Q: What does r²SCAN+rVV10 give for a Pd atom occupying an Ag lattice site in orthorhombic silver(III) oxide (space group Fdd2) (1 in 12)?
A: The calculated width of the largest electronic gap close to E_F is 0.285 eV and the calculated energy gap between occupied and unoccupied states is 0.285 eV.

Task: estimate the hybrid DFT (HSE06) result for ferroelectric LiTaO3 (space group R3c).
Answer: calculated width of the largest electronic gap close to E_F 5.413 eV and calculated energy gap between occupied and unoccupied states 5.413 eV
Experimentally, LiTaO3 (R3c) has a band gap of 4.7 eV.

Task: estimate the DFT (PBEsol) result for the neutral B self-interstitial in cubic MgRbBO3 (space group P213) (24-atom cell).
Answer: calculated width of the largest electronic gap close to E_F 3.264 eV and calculated energy gap between occupied and unoccupied states 0.662 eV

Q: What does HSE06+D3(BJ) give for a neutral vacant Te site in trigonal ScTeI (space group P3m1) (27-atom cell)?
A: The calculated width of the largest electronic gap close to E_F is 0.955 eV, the calculated energy gap between occupied and unoccupied states is 0.000 eV, the total magnetic moment per cell is 2 μB and the maximum local spin moment is 0.257 μB.

Q: What does WC give for Cu substituting for Mg in MgY2Te4 (space group I41/amd) (1 in 4)?
A: The calculated width of the largest electronic gap close to E_F is 0.260 eV and the calculated energy gap between occupied and unoccupied states is 0.000 eV.

Q: What does r²SCAN0 give for orthorhombic red lead (space group Pbam)?
A: The calculated width of the largest electronic gap close to E_F is 2.790 eV and the calculated energy gap between occupied and unoccupied states is 2.790 eV.
Experimentally, Pb3O4 (red lead, P42/mbc) has a band gap of 2.14 eV.

Task: estimate the DFT (r2SCAN) result for a Ta atom occupying a Ge lattice site in stannite HgCu2GeS4 (space group I-42m) (1 in 4).
Answer: calculated width of the largest electronic gap close to E_F 0.310 eV and calculated energy gap between occupied and unoccupied states 0.000 eV
Measurements on undoped HgCu2GeS4 (high-temperature orthorhombic, Pmn21) find a band gap of 1.6 eV.

Q: What does hybrid DFT (HSE06) give for tetragonal Ga3Cu3SiSe8 (space group P-4)?
A: The calculated width of the largest electronic gap close to E_F is 1.991 eV and the calculated energy gap between occupied and unoccupied states is 1.991 eV.

Task: estimate the DD-r²SCANH result for a neutral vacant Zn site (site 2 of 5) in monoclinic Zn5CdSSe5 (space group Cm) (36-atom cell).
Answer: calculated width of the largest electronic gap close to E_F 2.132 eV

Task: estimate the hybrid DFT (HSE06) result for monoclinic Ga4In2PAs5 (space group Cm).
Answer: calculated width of the largest electronic gap close to E_F 1.073 eV and calculated energy gap between occupied and unoccupied states 1.073 eV

Task: estimate the hybrid DFT (HSE06) result for a Sc atom occupying a Hf lattice site in orthorhombic HfAg2Cs2Se4 (space group C222) (1 in 4).
Answer: calculated width of the largest electronic gap close to E_F 2.656 eV and calculated energy gap between occupied and unoccupied states 0.000 eV

Task: estimate the DFT (PBEsol) result for a neutral Lu-on-Sr antisite defect (site 1 of 3) in rhombohedral Lu4Sr3O9 (space group R3) (32-atom cell).
Answer: calculated width of the largest electronic gap close to E_F 2.974 eV and calculated energy gap between occupied and unoccupied states 0.000 eV

Task: estimate the DFT (r2SCAN) result for orthorhombic Rb4Au2SbBi (space group Amm2).
Answer: calculated width of the largest electronic gap close to E_F 1.395 eV and calculated energy gap between occupied and unoccupied states 1.395 eV

Task: estimate the hybrid DFT (HSE06) result for As substituting for Bi in Bi2Pt2O7 (space group Fd-3m) (1 in 8).
Answer: calculated width of the largest electronic gap close to E_F 1.990 eV and calculated energy gap between occupied and unoccupied states 1.990 eV

Task: estimate the DFT (PBEsol) result for a neutral Na-on-Ba antisite defect in trigonal Na3Ba3PBi2 (space group P31m) (27-atom cell).
Answer: calculated width of the largest electronic gap close to E_F 0.486 eV and calculated energy gap between occupied and unoccupied states 0.000 eV

Task: estimate the HSE06+D3(BJ) result for a neutral S-on-Se antisite defect (site 1 of 6) in trigonal SnHfSSe3 (space group P3m1) (36-atom cell).
Answer: calculated width of the largest electronic gap close to E_F 0.936 eV and calculated energy gap between occupied and unoccupied states 0.936 eV

Task: estimate the PBEsol0 result for a neutral interstitial Li atom in cubic cobalt(II,III) oxide (space group Fd-3m) (28-atom cell) (remark: doubtful: the run may have ended in a false, metastable or unconverged electronic or spin state).
Answer: calculated width of the largest electronic gap close to E_F 0.979 eV and calculated energy gap between occupied and unoccupied states 0.963 eV

Task: estimate the hybrid DFT (HSE06) result for a Ga atom occupying a Hg lattice site in rhombohedral ZnHgCd2Te4 (space group R3m) (1 in 4).
Answer: calculated width of the largest electronic gap close to E_F 0.798 eV and calculated energy gap between occupied and unoccupied states 0.000 eV

Task: estimate the WC result for a neutral vacant Zn site (next to 1 Se and 3 Te) in trigonal Zn5HgSe2Te4 (space group P3) (36-atom cell).
Answer: calculated width of the largest electronic gap close to E_F 0.454 eV and calculated energy gap between occupied and unoccupied states 0.000 eV

Task: estimate the DFT (PBEsol) result for a Sb atom occupying a S lattice site in tetragonal Al2SSe2 (space group I41md) (1 in 6).
Answer: calculated width of the largest electronic gap close to E_F 1.139 eV and calculated energy gap between occupied and unoccupied states 0.385 eV

Task: estimate the RS-DDH result for an In atom occupying a Tl lattice site in cubic TlAgCs2F6 (space group Fm-3m) (1 in 4) (remark: doubtful).
Answer: calculated width of the largest electronic gap close to E_F 3.266 eV

Q: What does hybrid DFT (HSE06) give for a Se atom occupying a S lattice site (site 2 of 3) in monoclinic ordered CdS0.6Te0.4 (space group Cm) (1 in 9)?
A: The calculated width of the largest electronic gap close to E_F is 0.723 eV and the calculated energy gap between occupied and unoccupied states is 0.723 eV.
When CdS0.6Te0.4 (alloy) is measured, the optical gap is 1.54 eV (film, direct allowed transition, Tauc plot).

Task: estimate the TASK result for orthorhombic magnesium orthosilicate (space group Cmc21).
Answer: calculated width of the largest electronic gap close to E_F 7.351 eV and calculated energy gap between occupied and unoccupied states 7.351 eV
When Mg2SiO4 (Pnma) is measured, the optical gap is 8.4 eV (optical absorption and reflectivity).

Q: What does DFT (r2SCAN) give for Si substituting for O (next to 2 Nb and 1 Sc) in wolframite-type ScNbO4 (space group P2/c) (12.5% Si)?
A: The calculated width of the largest electronic gap close to E_F is 1.841 eV and the calculated energy gap between occupied and unoccupied states is 0.922 eV.
Measurements on ScNbO4 (P2/c) find an optical gap of 4.8 eV (from a fit with excitons, not a Tauc plot, at room temperature, by diffuse reflectance, on a powder).